With r2SCAN+rVV10, we obtain for monoclinic Rh2Te2IBr (Cm) (T = 600 K) a lattice thermal conductivity (a) of 1.3 W/(m K), a lattice thermal conductivity (b) of 5.3 W/(m K) and a lattice thermal conductivity (c) of 3.8 W/(m K).
Calculations on tetragonal CuMgZn2Se4 (I-42m) (T = 300 K) with r²SCAN (remark: metallic, and in good metals electrons carry most of the heat; the lattice part leaves out scattering by electrons, so may be too high) yield a lattice thermal conductivity (a) of 9.3 W/(m K), a lattice thermal conductivity (b) of 9.3 W/(m K) and a lattice thermal conductivity (c) of 9.2 W/(m K).
With r2SCAN+rVV10 and r2SCAN, we obtain for orthorhombic ordered CdTe0.75S0.25 (Pmn2_1) (remark: signs depend on the cell's orientation) a piezoelectric stress coefficient (e15) of 0.10 C/m², a piezoelectric stress coefficient (e24) of 0.10 C/m², a piezoelectric stress coefficient (e31) of 0.12 C/m², a piezoelectric stress coefficient (e32) of 0.13 C/m² and a piezoelectric stress coefficient (e33) of -0.19 C/m².
Calculations on electrons in AgCSO3F3 (R-3) with r2SCAN + SOC yield a highest power factor over relaxation time (300 K) of 5.3 ×10¹⁰ W/(m K² s), a highest power factor over relaxation time (600 K) of 10 ×10¹⁰ W/(m K² s) and a highest power factor over relaxation time (900 K) of 15 ×10¹⁰ W/(m K² s).
With r²SCAN, we obtain for hexagonal Zr6MnAs2 (P-62m) a states at the Fermi level of 0.61 per eV per atom.
Calculations on tetragonal LaFe2Ge2 (I4/mmm) (+1.6% [100] uniaxial strain) with GGA-PBEsol yield a volume of 16.8 Å³/atom.
Calculations on tetragonal ordered Hf3In0.5Ga0.5 (P4/mmm) with r²SCAN yield a plasma frequency of 3.42 eV, a rms Fermi velocity of 3.65 ×10⁵ m/s, a resistivity times mean free path of 15.9 ×10⁻¹⁶ Ω m², a lowest plasma frequency of 3.31 eV, a highest plasma frequency of 3.48 eV and a resistivity times mean free path along best axis of 15.3 ×10⁻¹⁶ Ω m².
With r²SCAN, we obtain for PuRhIrGe2 (I-4m2) a mean Bader charge (Pu) of 1.46 e, a mean Bader charge (Rh) of -0.55 e, a mean Bader charge (Ir) of -0.94 e and a mean Bader charge (Ge) of 0.02 e.
Calculations on the (1 0 0) surface of tetragonal HgCdAs2P2 (P4_1) with r²SCAN yield a surface energy of 0.56 J/m2.
Calculations on rhombohedral Sc2SrSnO6 (R3) (at the lattice parameters of Sc2CaSnO6) with r²SCAN yield a mean distance to the nearest neighbour of 2.069 Å and a mean distance from the Sr site to its 6 nearest neighbours of 2.523 Å.
With r2SCAN+rVV10, we obtain for HgSnAs2 (I-42d) an elastic constant (C11) of 79.4 GPa, an elastic constant (C12) of 47.3 GPa, an elastic constant (C13) of 48.0 GPa, an elastic constant (C33) of 77.5 GPa, an elastic constant (C44) of 35.1 GPa and an elastic constant (C66) of 34.9 GPa.
With r²SCAN, we obtain for orthorhombic VIr2Pd (Amm2) a resistivity times mean free path along worst axis of 15.4 ×10⁻¹⁶ Ω m² and a spin polarisation of current of 5 %.
Calculations on monoclinic Sc5Zn (C2/m) with r²SCAN yield a resistivity times mean free path along worst axis of 60.8 ×10⁻¹⁶ Ω m².
Calculations on FeWCl5 (C2/c) with r2SCAN+U+rVV10 shifted to the HSE06 gap yield a refractive index at long wavelengths of 1.97, an electronic permittivity of 3.88, a refractive index at 589 nm of 2.03, a birefringence at long wavelengths of 0.084, a birefringence at 589 nm of 0.101 and a Abbe number of 22.
With r2SCAN+rVV10, we obtain for triclinic CaHAt2 (P-1) a mean electron mass of 0.96 m_e.
With r2SCAN+U, we obtain for monoclinic NiSb(PO4)2 (P2_1/m) a net moment of 0.00 μB/atom.
With HSE, we obtain for an oxygen vacancy next to lithium on the zinc site in monoclinic IGZO (P2/m) (ordered alloy structure) (remark: shallow levels aren't counted) a highest stable charge of 1 e and a lowest stable charge of -1 e.
As measured, NbN (hexagonal epsilon-NbN, P63/mmc) has a bulk modulus of 373.3 GPa (ceramic, 300 K, ultrasonic interferometry). Calculations on ε-NbN (P63/mmc) with r²SCAN yield a bulk modulus of 279 GPa.
Calculations on trigonal Ra3TeSe2 (P-3m1) with r2SCAN+rVV10 yield an energy above hull of 10 meV/atom, a cohesive energy of 4.31 eV/atom, a density of 6.39 g/cm³ and a formation energy with spin-orbit coupling of -2.155 eV/atom.
With r2SCAN+U, we obtain for the (1 0 0) surface of tetragonal Gd2Mo2O7 (I4_1/a) (terminated by a half layer of O, with a half layer of GdMo, a half layer of O and GdMoO3 beneath) an outer atoms move out from slab middle (O) of -0.16 Å.
Calculations on Hf2MoSn (P4/mmm) with r²SCAN yield a shear modulus of 59.9 GPa, a Young's modulus of 158 GPa, a Poisson ratio of 0.32, a density of 12 g/cm³, a hydrostatic bulk modulus of 144 GPa and a universal anisotropy index of 0.36.
With r²SCAN, we obtain for monoclinic AgAuSn3 (C2/c) a states at the Fermi level per eV per atom of its element (Ag 4d) of 0.055, a states at the Fermi level per eV per atom of its element (Au 5d) of 0.066, a states at the Fermi level per eV per atom of its element (Sn 5s) of 0.069 and a states at the Fermi level per eV per atom of its element (Sn 5p) of 0.38.
Calculations on monoclinic lithium tetrafluoroaurate (C2/c) with r²SCAN yield a bulk over shear modulus of 1.84, a longitudinal sound speed of 2.99 km/s, a transverse sound speed of 1.68 km/s, a mean sound speed of 1.87 km/s, a Debye temperature of 238 K and a minimum lattice thermal conductivity of 0.64 W/(m K).
Calculations on triclinic ZrNb2O5 (P-1) with r²SCAN yield a density of 5.43 g/cm³, an energy above competing phases of 39 meV/atom and a cohesive energy of 7.08 eV/atom.
With r2SCAN+rVV10, we obtain for Sb-121 Mossbauer data on orthorhombic BiSb3 (Pmm2) a mean isomer shift against InSb of -2.49 mm/s.
With r2SCAN+U, we obtain for triclinic BaMgCo2F8 (P-1) a field gradient Vzz (Ba) of 18.4 ×10²¹ V/m², a field gradient's asymmetry (Ba) of 0.74, a quadrupole coupling size (Ba) of 105 MHz, a highest NQR line (Ba) of 57.3 MHz, a field gradient Vzz (Mg) of 1.13 ×10²¹ V/m² and a field gradient's asymmetry (Mg) of 0.92.
Calculations on monoclinic Rb2CeSc2S6 (C2/m) (T = 300 K) with r2SCAN+rVV10 yield a lattice thermal conductivity of 2.1 W/(m K), an isotopically pure lattice thermal conductivity of 2.1 W/(m K), a lattice thermal conductivity in 100 nm grains of 1.6 W/(m K), a lattice thermal diffusivity of 1.5 mm²/s, an isochoric heat capacity of 1.41 MJ/(m³ K) and a heat capacity weighted anharmonic linewidth percent of frequency of 1.8.
Calculations on ThCr2Si2-type BaCo2As2 with r²SCAN yield a net moment of 0.00 μB/atom.
With r²SCAN, we obtain for hexagonal Sc4MgSnC2 (P-6m2) a computed band gap with spin-orbit coupling of 0.00 eV.
With r2SCAN+rVV10, we obtain for a film of W(100) [Im-3m] on Y4C5(010) [Pbam], coincidence cell 2 a work of separation of 4.27 J/m², a shortest distance across of 1.98 Å and a contact potential of 1.61 eV.
With HSE, we obtain for monoclinic NaCoHfS3 (P2_1/m) a computed least direct gap of 1.13 eV and a computed band gap with spin-orbit coupling of 1.01 eV.
With r2SCAN+rVV10 with HSE06 band edges, we obtain for nitrogen on the tellurium site in monoclinic Mg3TeSe2 (Cc) (remark: further charges may be stable) a zero phonon line (electron capture at charge 0) of 2.50 eV, a relaxation energy (electron capture at charge 0) of 0.53 eV, a mean phonon energy (electron capture at charge 0) of 24 meV, a lower bound on the Huang Rhys factor (electron capture at charge 0) of 21.9, a classical barrier to nonradiative capture (electron capture at charge 0) of 1.84 eV and an emission peak if radiative (electron capture at charge 0) of 1.97 eV.